Calculated properties

Be4ZrN4 in Cmcm by DFT (r2SCAN) -> magnetic moment 0.00 μB/atom
SrMnCr2O8 in P-3m1 by r2SCAN+U -> magnetic moment 0.42 μB/atom
Rb2PuF6 in P-3m1 by DFT (r2SCAN) -> magnetic moment 0.44 μB/atom
NdZrCrB6 in Pbam by DFT (r2SCAN) (remark: 4f moments left out) -> magnetic moment 0.00 μB/atom
YMnNiGe2 in P4/nmm by DFT (r2SCAN) -> magnetic moment 0.00 μB/atom
Si6B7P7H36 in R3 by DFT (r2SCAN) -> magnetic moment 0.00 μB/atom
NdWN3 in Pna21 by HSEsol (remark: 4f moments left out) -> magnetic moment 0.00 μB/atom
CsBaSr2 in Fm-3m by r2SCAN+rVV10 -> magnetic moment 0.00 μB/atom
CoPd5 in Cmmm, at 5 GPa by BLYP -> magnetic moment 0.59 μB/atom
NiPd5Pt2 in I4/mmm by DFT (r2SCAN) -> magnetic moment 0.43 μB/atom
Sr3MoTe5 in Amm2 by DFT (r2SCAN) (remark: the magnetic order is undecided) -> magnetic moment 0.00 μB/atom
Ir2CoZn in P4mm, (110) slab, 5.7 Å film by BEEF-vdW -> magnetic moment 0.49 μB/atom
CeAgCl6 in C2/m by r2SCAN+rVV10 -> magnetic moment 0.00 μB/atom
delta-Ce11O20 by r2SCAN+U -> magnetic moment 0.13 μB/atom
VTe2 in R3m by DFT (r2SCAN) -> magnetic moment 0.33 μB/atom
D022 VPt3 in I4/mmm by hybrid DFT (HSE06) -> magnetic moment 0.30 μB/atom [expt.: saturation moment per atom = 0.025 μB (4.2 K, high-field magnetization to 150 kOe)]
double perovskite Sr2GdRuO6 by DFT (r2SCAN) -> magnetic moment 0.00 μB/atom
LiCeGe2 in Pnma by DFT (r2SCAN) -> magnetic moment 0.27 μB/atom
Ni2CoCuIn2 in P3m1 by TM -> magnetic moment 0.20 μB/atom
Y6HfTcSi8O28 in P1 by DFT (r2SCAN) (remark: the magnetic order is undecided) -> magnetic moment 0.11 μB/atom
cubic Laves phase TiCr2 by r2SCAN+rVV10 -> magnetic moment 0.00 μB/atom
MgCr2O4 in Fd-3m by DFT-PBEsol (remark: in its own antiferromagnetic order) -> magnetic moment 0.00 μB/atom
CaY2Zr2C3 in P63/mmc by DFT (r2SCAN) -> magnetic moment 0.00 μB/atom
AsTeO4Br in P-1 by r2SCAN+rVV10 -> magnetic moment 0.00 μB/atom